First-principles data

Sc5Co4Pb [No. 123] was studied in PBEsol+DMFT, where its Sommerfeld coefficient γ equals 19.55 mJ/(mol K²). Within GGA-PBEsol, Mg3Y [Pm-3m] is found to have a lowest ω_opt(Γ) (< 0 if imaginary) of 160.8 cm⁻¹, a coefficient of linear expansion at 300 K averaged over the three principal axes of 16.83 ppm/°C, a mean Gruneisen parameter ⟨γ⟩ (300 K) of 1.306, a C_p(300 K) of 99.00 J/(mol K) and an entropy at 298.15 K of 137.40 J/(mol K). Within PBEsol+DMFT, Ta4Cr3 [No. 191] is found to have a Sommerfeld coefficient γ of 16.072 mJ/(mol K²). Within PBEsol+DMFT, the (11-20) face of Mn3Fe2Co2 [No. 166] (slab thickness = 4.8 Å) is found to have a Sommerfeld coefficient γ of 58.065 mJ/(mol K²). Na3PuHf2Te6 [No. 12] was studied in r2SCAN+rVV10, where its energy above the convex hull equals 27 meV atom⁻¹, its crystal binding energy relative to isolated atoms equals 4.07 eV atom⁻¹, its Fermi-level density of states equals 0.33 per eV per atom, its unrenormalized Sommerfeld coefficient γ_0 equals 9.2 mJ/(mol K²), its mass density equals 6.83 g/cm3 and its DFT+SOC formation energy equals -1.089 eV atom⁻¹. Within r²SCAN, Ca4YAg5 [No. 123] is found to have an energy above the convex hull of 25 meV atom⁻¹, a crystal binding energy relative to isolated atoms of 2.97 eV atom⁻¹, a Fermi-level density of states of 0.79 per eV per atom, an unrenormalized Sommerfeld coefficient γ_0 of 18.5 mJ/(mol K²) and a mass density of 5.28 g/cm3. Within r2SCAN+DMFT at 600 K with a fixed double counting, FeCoB2 [P21/m] (double counting: fixed, bands: r2scan, kelvin: 600) is found to have a proportion of states on the magnetic ions at the poorer edge of the DMFT band gap, defined as 0 if the gap is absent or set by a broad band of 0.00 % and an electronic heat capacity coefficient by DMFT of 17.56 mJ/(mol K²). LiBa3Ti5Ta3O21 [No. 36] (element: Ti) was studied in r2SCAN, harmonic, where its ratio of the frequencies just above and just below the lowest phonon gap in r2SCAN (1 for a gapless spectrum) equals 1.14, its ZPVE (r²SCAN) equals 66.0 meV atom⁻¹, its lattice vibrational entropy (r2SCAN, T = 298 K) equals 676 J/(mol K), its r2SCAN Ti-projected mean phonon frequency ⟨ω⟩ equals 313 cm⁻¹, its average force constant of the Ti atoms from the r2SCAN meta-GGA equals 350 N/m and its single-axis r.m.s. atomic displacement √⟨u²⟩ of Ti at T = 0 K (r2SCAN meta-GGA) equals 0.0398 angstrom. Ta5Ga2Sb [Fmmm] was studied in r²SCAN, where its energy above the convex hull equals 29 meV atom⁻¹, its crystal binding energy relative to isolated atoms equals 6.27 eV atom⁻¹, its Fermi-level density of states equals 0.52 per eV per atom, its unrenormalized Sommerfeld coefficient γ_0 equals 9.84 mJ/(mol K²), its mass density equals 14 g/cm3 and its DFT+SOC formation energy equals -0.281 eV atom⁻¹. Sc6As2TeS3 [C2/m] was studied in r²SCAN, where its energy above the convex hull equals 54 meV atom⁻¹, its crystal binding energy relative to isolated atoms equals 5.22 eV atom⁻¹, its Fermi-level density of states equals 0.39 per eV per atom, its unrenormalized Sommerfeld coefficient γ_0 equals 11.2 mJ/(mol K²), its mass density equals 4.48 g/cm3 and its DFT+SOC formation energy equals -1.794 eV atom⁻¹. orthorhombic SrCeO3 was studied in r²SCAN, where its vibrational contribution to the entropy at 50 K equals 11.5 J/(mol K), its vibrational contribution to the entropy at 100 K equals 39.0 J/(mol K), its vibrational contribution to the entropy at 200 K equals 92.5 J/(mol K), its vibrational contribution to the entropy at 298 K equals 133.5 J/(mol K), its vibrational contribution to the entropy at 600 K equals 214.0 J/(mol K) and its vibrational contribution to the entropy at 1000 K equals 276.0 J/(mol K). ScNiRuSi2 [No. 119] was studied in r²SCAN, where its energy above the convex hull equals 32 meV atom⁻¹, its crystal binding energy relative to isolated atoms equals 5.69 eV atom⁻¹, its Fermi-level density of states equals 0.47 per eV per atom, its unrenormalized Sommerfeld coefficient γ_0 equals 5.50 mJ/(mol K²) and its mass density equals 5.93 g/cm3. Within r2SCAN+rVV10, HgGeSe [No. 12] is found to have an energy above the convex hull of 131 meV atom⁻¹, a crystal binding energy relative to isolated atoms of 2.54 eV atom⁻¹, a Fermi-level density of states of 0.11 per eV per atom, an unrenormalized Sommerfeld coefficient γ_0 of 0.75 mJ/(mol K²), a mass density of 7.26 g/cm3 and a DFT+SOC formation energy of -0.027 eV atom⁻¹. Co3Rh3Pt2 [No. 25] was studied in PBEsol+DMFT, where its Sommerfeld coefficient γ equals 112.16 mJ/(mol K²). Within r²SCAN, Hf2FeAl3 [No. 166] is found to have an energy above the convex hull of 7 meV atom⁻¹, a crystal binding energy relative to isolated atoms of 5.15 eV atom⁻¹, a Fermi-level density of states of 0.65 per eV per atom, an unrenormalized Sommerfeld coefficient γ_0 of 9.18 mJ/(mol K²), a mass density of 8.30 g/cm3 and a DFT+SOC formation energy of -0.461 eV atom⁻¹. Within r²SCAN, AlInSi2O7 [C2] is found to have a coefficient of linear expansion at 300 K averaged over the three principal axes of 3.257 ppm/°C, a mean Gruneisen parameter ⟨γ⟩ (300 K) of 0.704, a C_p(300 K) of 177.2 J/(mol K) and an entropy at 298.15 K of 159.1 J/(mol K). Within r2SCAN+U, Ba2YWO6 [No. 12] is found to have a constant-volume heat capacity at 50 K of 53 J/(mol K), a constant-volume heat capacity at 100 K of 115 J/(mol K), a constant-volume heat capacity at 200 K of 179 J/(mol K), a constant-volume heat capacity at 298 K of 208 J/(mol K), a constant-volume heat capacity at 600 K of 237 J/(mol K) and a constant-volume heat capacity at 1000 K of 245 J/(mol K). RuW2C2N [No. 38] was studied in PBEsol+DMFT, where its Sommerfeld coefficient γ equals 4.692 mJ/(mol K²). V3Cu [No. 65] (at 20 GPa) was studied in PBEsol+DMFT, where its Sommerfeld coefficient γ equals 9.544 mJ/(mol K²). Ga2Te3 [No. 44] was studied in GGA-PBEsol, where its lowest ω_opt(Γ) (< 0 if imaginary) equals 22.08 cm⁻¹, its coefficient of linear expansion at 300 K averaged over the three principal axes equals 10.51 ppm/°C, its mean Gruneisen parameter ⟨γ⟩ (300 K) equals 0.665, its C_p(300 K) equals 121.05 J/(mol K) and its entropy at 298.15 K equals 217.30 J/(mol K). In experiments on Ga2Te3 (F-43m), the linear thermal expansion coefficient is 8.3 10⁻⁶/K (300 K). In experiments on Ga2Te3 (cubic zinc blende with disordered cation vacancies, F-43m), the heat capacity is 125.1 J/(mol K) (powder, 298 K, Tian-Calvet and relaxation calorimetry). In experiments on Ga2Te3 (cubic, F-43m), the standard entropy is 213.4 J/(mol K) (298 K). V6GaAs [No. 200] was studied in r²SCAN, where its energy above the convex hull equals 26 meV atom⁻¹, its crystal binding energy relative to isolated atoms equals 4.59 eV atom⁻¹, its Fermi-level density of states equals 1.28 per eV per atom, its unrenormalized Sommerfeld coefficient γ_0 equals 24.08 mJ/(mol K²) and its mass density equals 7.05 g/cm3. Within r2SCAN+rVV10, La6Sn2ON [No. 225] is found to have an energy above the convex hull of 0.0 meV atom⁻¹, a crystal binding energy relative to isolated atoms of 5.46 eV atom⁻¹, a Fermi-level density of states of 0.77 per eV per atom, an unrenormalized Sommerfeld coefficient γ_0 of 18.1 mJ/(mol K²), a mass density of 7.05 g/cm3 and a DFT+SOC formation energy of -1.467 eV atom⁻¹. Within r²SCAN, Pt3Zn [No. 12] is found to have an energy above the convex hull of 43 meV atom⁻¹, a crystal binding energy relative to isolated atoms of 4.95 eV atom⁻¹, a Fermi-level density of states of 0.81 per eV per atom, an unrenormalized Sommerfeld coefficient γ_0 of 7.64 mJ/(mol K²), a mass density of 18.21 g/cm3 and a DFT+SOC formation energy of -0.304 eV atom⁻¹. WTiS2Se2 [No. 160] was studied in PBEsol+DMFT, where its Sommerfeld coefficient γ equals 3.144 mJ/(mol K²). Within PBEsol+DMFT, ordered Zr0.5Ti0.5Ir3 [No. 123] is found to have a Sommerfeld coefficient γ of 7.320 mJ/(mol K²). Cu2InF6 [No. 58] was studied in r²SCAN, where its vibrational contribution to the entropy at 50 K equals 28.8 J/(mol K), its vibrational contribution to the entropy at 100 K equals 84.6 J/(mol K), its vibrational contribution to the entropy at 200 K equals 185.4 J/(mol K), its vibrational contribution to the entropy at 298 K equals 260.1 J/(mol K), its vibrational contribution to the entropy at 600 K equals 406.8 J/(mol K) and its vibrational contribution to the entropy at 1000 K equals 519.3 J/(mol K). MgNi2Ge2 [No. 139] was studied in r²SCAN, where its energy above the convex hull equals 101 meV atom⁻¹, its crystal binding energy relative to isolated atoms equals 3.98 eV atom⁻¹, its Fermi-level density of states equals 0.52 per eV per atom, its unrenormalized Sommerfeld coefficient γ_0 equals 6.10 mJ/(mol K²) and its mass density equals 6.31 g/cm3. Within r2SCAN+rVV10, Ag2CdSnS4 [No. 121] is found to have a constant-volume heat capacity at 50 K of 76.8 J/(mol K), a constant-volume heat capacity at 100 K of 123.2 J/(mol K), a constant-volume heat capacity at 200 K of 169.6 J/(mol K), a constant-volume heat capacity at 298 K of 184.8 J/(mol K), a constant-volume heat capacity at 600 K of 196.0 J/(mol K) and a constant-volume heat capacity at 1000 K of 198.4 J/(mol K). CaLaPdCu [No. 38] was studied in r²SCAN, where its energy above the convex hull equals 20 meV atom⁻¹, its crystal binding energy relative to isolated atoms equals 3.97 eV atom⁻¹, its Fermi-level density of states equals 0.69 per eV per atom, its unrenormalized Sommerfeld coefficient γ_0 equals 6.52 mJ/(mol K²) and its mass density equals 5.91 g/cm3. Within r²SCAN, Ba2InRhO6 [No. 225] is found to have an energy above the convex hull of 8 meV atom⁻¹, a crystal binding energy relative to isolated atoms of 4.91 eV atom⁻¹, a Fermi-level density of states of 0.41 per eV per atom, an unrenormalized Sommerfeld coefficient γ_0 of 9.7 mJ/(mol K²) and a mass density of 7.07 g/cm3. Within r²SCAN, ordered Mg0.8Zn0.2Rh [No. 123] is found to have an energy above the convex hull of 3 meV atom⁻¹, a crystal binding energy relative to isolated atoms of 4.01 eV atom⁻¹, a Fermi-level density of states of 0.47 per eV per atom, an unrenormalized Sommerfeld coefficient γ_0 of 2.24 mJ/(mol K²) and a mass density of 7.78 g/cm3. Within PBEsol+DMFT, Co4NiPtAl6 [C2/m] is found to have a Sommerfeld coefficient γ of 39.66 mJ/(mol K²).